PBEsol run on LaSiAl in P6_3/mmc, hexagonal finished: polarization-averaged intraband plasma energy = 2.433 eV, ħω_p,ab = 2.596 eV, orientationally averaged ρλ figure of merit = 41.23 10⁻¹⁶ Ω m², in-plane ρ_0 × λ (⊥ c) = 36.83 10⁻¹⁶ Ω m², ρ_0λ along c = 54.16 10⁻¹⁶ Ω m²; vs observed: LaSiAl (I41md): plasma energy 1.49 eV (single crystal, 295 K, infrared reflectivity)